Computed values

HSE run on BiTaOF6 [P21] finished: calculated band gap E_g = 5.72 eV
r²SCAN+rVV10 run on cesium lithium aluminum chloride Cs₂Li₂Al₃Cl₁₃ [P1] finished: volumetric mass density = 2.59 g cm⁻³, atomisation energy per atom = 3.71 eV atom⁻¹
r²SCAN+rVV10 run on zinc oxide ZnO [F4̄3m], +2.25% equibiaxial strain in (001) finished: V/N = 11.8 Å3/atom [lab value: unstrained ZnO (P63mc): volume = 11.90 Å³/atom (293 K, diffraction)]
WC run on wurtzite BAs [P63mc] finished: V/N = 13.8 Å3/atom [lab value: BAs (F-43m): volume = 13.63 Å³/atom (diffraction)]
GGA-PBEsol run on CsCl-type YRh finished: V/N = 19.4 Å3/atom [lab value: volume = 19.77 Å³/atom (diffraction)]
r²SCAN+U+rVV10 run on tungsten molybdenum chloride WMoCl₆ [F222] finished: magnetization M = 0.00 μ_B/atom
GGA-PBEsol run on barium lanthanum tantalum oxide Ba₂LaTaO₆ [Fm3̄m] finished: magnetization M = 0.00 μ_B/atom
GGA-PBE run on (112̄0)-oriented wurtzite CuCl surface, 3.8 Å thick finished: E_vac − E_VBM = 4.86 eV
r²SCAN run on Ga2GeO5 [P-1] finished: magnetization M = 0.00 μ_B/atom
r²SCAN+rVV10 run on nickel telluride NiTe [R3̄m] finished: formation energy = -0.18 eV atom⁻¹ [lab value: NiTe (NiAs type, P63/mmc): formation enthalpy = -37.6 kJ/mol (298 K)]
vdW-DF-cx run on delafossite AgInO₂, +1.5% equibiaxial strain in (0001) finished: V/N = 15.4 Å3/atom [lab value: unstrained AgInO2 (R-3m): volume = 14.63 Å³/atom (diffraction)]
r²SCAN run on HP-RbB₃O₅ finished: V/N = 10.8 Å3/atom [lab value: RbB3O5 (P212121): volume = 12.75 Å³/atom (diffraction)]
PET-OMAD-S (machine-learned potential) run on PbCl2 [Fm-3m] finished: softest optical mode frequency at q = 0 (negative if unstable) = 75.43 cm-1
PBE0@PBE run on NaTaN2 [R-3m] finished: calculated minimum vertical band gap = 3.735 eV
HSE run on SrCO₃ [P6₃mc] finished: calculated band gap E_g = 6.13 eV
r²SCAN run on hafnium copper phosphide HfCu₂P₂ [P3̄m1] finished: compression modulus = 141 GPa
PET-MAD-S 1.6 (machine-learned potential) run on Al₄N₃As [R3m] finished: V/N = 13.4 Å3/atom
r²SCAN run on B2 YIn [Pm-3m], (110) surface finished: surface energy per unit area = 0.93 J/m²
GGA-PBEsol run on rock-salt TiC [Fm3̄m] finished: compression modulus = 268 GPa [lab value: bulk modulus = 241 GPa (single crystal, 298 K)]
HSEsol run on cesium platinum arsenide Cs₂PtAs₂ [Cmcm] finished: calculated E_g (direct) = 1.94 eV, volumetric mass density = 5.80 g cm⁻³, signed distance to the hull of all other phases (positive above) = -51 meV per atom
PBE+D3(BJ) run on InGa3S4 [P3m1] finished: volumetric mass density = 4.167 g cm⁻³, average distance from each atom to its closest neighbor = 2.392 Å, lattice parameter a = 3.654 Å, c lattice constant = 15.58 Å, average nearest-neighbor distance at the 3-coordinate S site = 2.392 Å
r²SCAN run on AlAsO4 [Pnma] finished: volumetric mass density = 4.34 g cm⁻³, signed distance to the hull of all other phases (positive above) = 27 meV per atom, atomisation energy per atom = 5.12 eV atom⁻¹ [lab value: AlAsO4 (alarsite, P3121): density = 3.32 g/cm³]
r²SCAN run on vanadium molybdenum phosphide VMo₂P₃ [P6̄2m] finished: volumetric mass density = 6.63 g cm⁻³, signed distance to the hull of all other phases (positive above) = 9 meV per atom, atomisation energy per atom = 5.12 eV atom⁻¹, electronic DOS g(E_F) = 0.56 per eV per atom
r²SCAN run on sodium copper antimonide NaCu₃Sb₅ [P6/mmm] finished: formation energy = 0.07 eV atom⁻¹